beta-VO(PO4) in Pnma
functional: r2SCAN
V/N: 11.9 Å³ per atom
experiment: volume 11.87 Å³/atom (diffraction)

CsNaTiO₃ in Cmcm, #63, electrons
functional: HSE06+SOC
Seebeck coefficient α for a doping density of 1e+18/cm³ at 900 K: -731 μV K⁻¹
Seebeck coefficient α for a doping density of 1e+19/cm³ at 900 K: -532 μV K⁻¹
Seebeck coefficient α for a doping density of 1e+20/cm³ at 900 K: -336 μV K⁻¹
Seebeck coefficient α for a doping density of 1e+21/cm³ at 900 K: -150 μV K⁻¹

BaPtCdGa2 in I-4m2, -1.5% uniaxial strain along [110]
functional: SCAN
average DOS within approximately ±0.2 eV of the Fermi level: 0.604 states/eV per atom

KC₂N₅H₄O₆ in P1, #1, sheet, 2-layer slab
functional: rVV10
energy of cleavage: 0.63 J m⁻²